1. YBO3 (space group Cmcm, no. 63), at a temperature of 600 K: r2SCAN phonon frequency at 50% of cumulative κ_lat (grain size 100 nm) 91 cm-1, phonon frequency at 90% of cumulative κ_lat (grain size 100 nm) 345 cm-1
2. double perovskite Ca2MnWO6: r2SCAN+U electron effective mass along [010] 1.6 m₀, effective electron mass in the c direction 5.0 m₀, electron effective mass perpendicular to the bc plane 10 m₀
3. Ba2Pd2Ag (space group Immm, no. 71): r2SCAN DOS(E_F) 0.38 per eV per atom
4. Ta4Nb3Au2 (space group C2/m, no. 12): r2SCAN bulk elastic modulus 196 GPa
5. Sr4Th3UN8 (space group R-3m, no. 166): r2SCAN intraband plasma frequency 2.10 eV, root-mean-square Fermi velocity 2.97 ×10⁵ m/s, ρλ 38.0 ×10⁻¹⁶ Ω m², minimum unscreened plasma frequency 1.89 eV, ω_p,max 2.46 eV, product of bulk resistivity and mean free path (ρ_0λ) along the optimal axis 30.0 ×10⁻¹⁶ Ω m²
6. Ag2CuSnTe4 (space group I-42m, no. 121): r2SCAN volume per atom 31 Å³/atom
7. AgRhGeS4 (space group Imma, no. 74), constrained to the AgRhSnS4 lattice: r2SCAN nearest-neighbor distance averaged over all atoms 2.442 angstrom, average of the 6 shortest interatomic distances from the Ge site 2.498 angstrom
8. Sr3NiIr2O9 (space group P-3m1, no. 164): r2SCAN+U minimum Ir–O interatomic distance 1.92 angstrom, minimum Ni–O interatomic distance 2.02 angstrom, minimum Sr–O interatomic distance 2.72 angstrom
9. LaTh3As4 (space group Cmmm, no. 65): r2SCAN+rVV10 free-carrier plasma energy without interband screening 4.62 eV, smallest eigenvalue of the unscreened plasma frequency tensor 4.57 eV, lowest bulk plasmon energy 1.49 eV, width of the transparent window on the high-energy side of the plasmon 0.00 eV, α_s (opaque sample) 56 %, visible light transmission (VLT) through a 10 nm film 60 %
10. Na2CeThTe4 (space group P2/m, no. 10): r2SCAN+rVV10 absolute local spin moment on Ce including SOC 1.15 μB, absolute local spin moment on Th including SOC 0.16 μB, total spin moment M_spin with spin–orbit coupling (SOC) 1.69 μB per formula unit
11. FeCr2S4 (space group C2/m), -0.8% biaxial strain in the (001) plane: PBEsol volume per atom 13 Å³/atom [expt.: unstrained FeCr2S4 (Fd-3m): volume 17.85 Å³/atom (diffraction)]
12. CaHAsO4 (space group P2/c, no. 13): r2SCAN electron effective mass 0.49 m₀